Computed values

HSE06 predicts that lithium metavanadate (LiVO₃) in R3c has a calculated energy gap of 3.76 eV. In the lab, LiVO3 (C2/c) shows a band gap of 3.1 eV (powder, 295 K, diffuse reflectance).